DFT results

HSE06 hybrid DFT run on monoclinic LiTcO4 (C2/c) finished: calculated bandgap = 4.51 eV
r2SCAN meta-GGA run on hexagonal Sc2Hf3Si3 (P6_3/mcm) finished: calculated bandgap = 0.00 eV
HSE06 hybrid DFT run on orthorhombic HfAsI (Pmmn) finished: calculated bandgap = 0.54 eV
DFT (PBE) run on ScCu2Al (Fm-3m) finished: calculated bandgap = 0.00 eV
HSE06 hybrid DFT run on chalcopyrite CdSiP2 finished: calculated bandgap = 1.98 eV [experimental value: band gap 2.2 eV (chalcopyrite, 0 K)]
r2SCAN+rVV10 run on rhombohedral KYS2 (R-3m) finished: calculated bandgap = 2.66 eV [experimental value: KYS2 (R-3m): band gap 4.01 eV (doped, band edge in photoluminescence excitation)]
DFT (PBE) run on tetragonal Rb2FBr (P4/mbm), +1% [100] uniaxial strain finished: calculated bandgap = 3.55 eV
HSE06 hybrid DFT run on Y2Sc5GaN8 (C222) finished: calculated bandgap = 1.37 eV